{"formula": "Bi1 Ca1 I1 O2", "sg": "Cmcm", "xc": "r2SCAN", "bulk-to-shear modulus ratio": 2.09, "speed of longitudinal sound waves [km/s]": 3.44, "transverse sound velocity [km/s]": 1.86, "average elastic wave velocity vm [km/s]": 2.08, "θ_Debye [K]": 222, "theoretical minimum κL [W/(m K)]": 0.51}
{"formula": "F8 Np1 Sn2", "sg": "C2/m", "xc": "r2SCAN+rVV10", "Vzz at the Sn nucleus [×10²¹ V/m²]": -17.6, "EFG asymmetry parameter η at the Sn site": 0.38}
{"formula": "Bi1 Ga1 Mg6", "sg": "Amm2", "xc": "r2SCAN", "ε1 at 633 nm": -24, "ε2 at 633 nm": 27}
{"formula": "PdCrO2 delafossite", "experiment": "ordered moment 2.2 μB (for Cr, at 2 K, by neutron diffraction, on a single crystal)", "xc": "optB86b-vdW", "m_spin(Cr) [μB]": 2.18}
{"formula": "Ni3Sn-type Mn3Sn", "case": "at 300 K", "xc": "r2SCAN", "3rd-order/2nd-order force ratio in percent for thermal displacements with classical statistics": 18, "4ph percentage of the scattering rate of heat-carrying modes": 11, "percentage of lattice thermal conductivity from wave-like tunnelling": 4}
{"formula": "Pd2 Zn3", "sg": "R-3m", "xc": "r2SCAN", "second-order elastic constant C11 [GPa]": 244, "second-order elastic constant C12 [GPa]": 111, "second-order elastic constant C13 [GPa]": 84.7, "second-order elastic constant C33 [GPa]": 206, "second-order elastic constant C44 [GPa]": 38.2, "second-order elastic constant C14 [GPa]": -37.9}
{"formula": "Ca2ZnP2", "sg": "Cmc21", "case": "holes", "xc": "HSE06 + spin-orbit coupling", "absolute Seebeck coefficient S(T = 900 K) at doping level N = 1e+18 cm⁻³ [uV/K]": 662, "absolute Seebeck coefficient S(T = 900 K) at doping level N = 1e+19 cm⁻³ [uV/K]": 465, "absolute Seebeck coefficient S(T = 900 K) at doping level N = 1e+20 cm⁻³ [uV/K]": 274, "absolute Seebeck coefficient S(T = 900 K) at doping level N = 1e+21 cm⁻³ [uV/K]": 117}
{"formula": "Ni(111) on MgWO4(010) (wolframite structure)", "xc": "r2SCAN+rVV10", "remark": "this method failed a lab check: a work of adhesion's change between two substrates", "work of separation (WoS) [J/m²]": 0.86, "work of adhesion Wad (at most 2γ_metal) [J/m²]": 0.86, "θc [°]": 131}